DFT results

hexagonal AcAl$_2$ (P6/mmm) was studied in r2SCAN, where its magnetic moment per atom equals 0.00 μB/atom.
Within r2SCAN+rVV10, In2AlP3 (P-3m1) (-1% biaxial strain in the (0001) plane) is found to have a V/N of 18.8 Å^3/atom.
ilmenite NiTiO3 (R-3) (+2% uniaxial strain along [0001]) was studied in PBEsol+U, where its magnetic moment per atom equals 0.40 μB/atom. Experimentally, unstrained NiTiO3 (R-3) has a saturation moment per atom of 0.446 μB (in a saturating field, 1.5 K, pulsed-field magnetisation).
La3MnGa5O14 (P321) was studied in r2SCAN+U and HSE06, where its elastic stiffness constant C$_{11}$ equals 203 GPa, its elastic stiffness constant C$_{12}$ equals 117 GPa, its elastic stiffness constant C$_{13}$ equals 104 GPa, its elastic stiffness constant C$_{33}$ equals 263 GPa, its elastic stiffness constant C$_{44}$ equals 54.4 GPa and its elastic stiffness constant C$_{14}$ equals -12.6 GPa.